Formula & Space group & Method & Result & experiment \\
\hline
dolomite-type SrMg(CO$_3$)$_2$ & - & HSE06 & computed smallest direct band-gap energy E$_g$,dir 7.27 eV & - \\
C$_4$H$_4$CoN$_2$O$_{10}$V$_4$ & P2$_1$/m, No. 11 & HSE06 & computed smallest direct band-gap energy E$_g$,dir 1.64 eV & - \\
C6H7N3OS & P-1 & HSE06 & computed smallest direct band-gap energy E$_g$,dir 3.11 eV; computed band gap with SOC 3.07 eV & - \\
CaBeF$_4$ (calcium fluoroberyllate) & I4$_1$/a, No. 88 & HSE06 & computed smallest direct band-gap energy E$_g$,dir 10.49 eV; computed band gap with SOC 10.48 eV & - \\
rock-salt lithium bromide & Fm-3m, No. 225 & HSE06 & computed smallest direct band-gap energy E$_g$,dir 6.21 eV & band gap 7.6 eV \\
Ga4SnSb2Se & I-42m & HSE06 & computed smallest direct band-gap energy E$_g$,dir 0.67 eV; computed band gap with SOC 0.53 eV; computed minimum direct band gap with spin-orbit coupling 0.53 eV & - \\
elpasolite K$_2$LiScF$_6$ & Fm-3m, No. 225 & HSE06 & computed smallest direct band-gap energy E$_g$,dir 9.48 eV; computed band gap with SOC 9.46 eV & - \\
β-NH$_4$CH$_2$O$_2$N & - & HSE06 & computed smallest direct band-gap energy E$_g$,dir 7.02 eV; computed band gap with SOC 6.94 eV & - \\
TlPt(SO4)2 & C2/m & HSE06 & computed smallest direct band-gap energy E$_g$,dir 2.90 eV & - \\
cubic cesium tin chloride & - & B3LYP & computed smallest direct band-gap energy E$_g$,dir 2.19 eV & band gap 2.83 eV (cubic perovskite, powder, 300 K, UV-visible diffuse reflectance) \\
Na$_4$Co$_7$(PO$_4$)$_6$ & Cm, No. 8 & HSE06 & computed smallest direct band-gap energy E$_g$,dir 4.10 eV & - \\
C$_{10}$H$_8$F$_5$O$_4$Re & P-1, No. 2 & HSE06 & computed smallest direct band-gap energy E$_g$,dir 3.33 eV; computed band gap with SOC 3.25 eV; computed minimum direct band gap with spin-orbit coupling 3.28 eV & - \\
K$_3$ScSi$_2$O$_7$ & P6$_3$/mmc, No. 194 & HSE06 & computed smallest direct band-gap energy E$_g$,dir 5.27 eV & - \\
C15H5BBr6F2N2 & C2/c & r²SCAN+rVV10 & computed smallest direct band-gap energy E$_g$,dir 1.67 eV & - \\
K$_3$GdI$_6$ & C2, No. 5 & HSE06 & computed smallest direct band-gap energy E$_g$,dir 4.37 eV; computed band gap with SOC 3.81 eV & - \\
kurnakovite (MgB$_3$O$_3$(OH)$_5$·5H$_2$O) & - & HSE06 & computed smallest direct band-gap energy E$_g$,dir 7.24 eV & - \\